At the r2SCAN level, AlZn₆Ti in Cmmm, #65 shows an elastic stiffness constant C11 of 135 GPa, an elastic stiffness constant C12 of 75.4 GPa, an elastic stiffness constant C13 of 89.3 GPa, an elastic stiffness constant C22 of 155 GPa, an elastic stiffness constant C23 of 26.2 GPa and an elastic stiffness constant C33 of 196 GPa.
At the r2SCAN level, ordered Ge₀.₂₅Si₀.₇₅ in R3m, #160 (remark: without LO-TO splitting) shows a highest phonon wavenumber at q = 0 (without LO–TO splitting) of 502 cm-1. Experimentally, Ge0.25Si0.75 (diamond-type random alloy, Fd-3m) has a highest zone-centre phonon of 502 cm⁻¹ (film, 300 K, Raman scattering).
According to r2SCAN+rVV10, lanthanum copper oxysulfide (101) with a silver aluminum telluride (110) overlayer has a work of separation (WoS) of 0.754 J m-2, a shortest nearest-neighbour distance across the interface of 1.75 Å and an interfacial dipole of 0.885 eV.
According to r2SCAN, GdRbF₄ in P4/mmm, #123 has an average gadolinium spin moment with its induced spin polarisation included of 7 Bohr magnetons.
At the r2SCAN level, W23Rh48Si in Pm shows a bulk elastic modulus of 308 GPa.
According to r2SCAN, BiPt₉Mg₂ in P4/mmm, #123 has a N(EF) including spin-orbit coupling of 0.64 per eV per atom.
At the r2SCAN level, PtNbTa₂ in P4₂/mmc, #131 shows a Fermi-level density of states of 1.19 per eV per atom.
At the PBEsol level, NiNb₄ in Fmmm, #69 (at 12 GPa) shows an average DOS within approximately ±0.2 eV of the Fermi level of 0.897 states/eV per atom.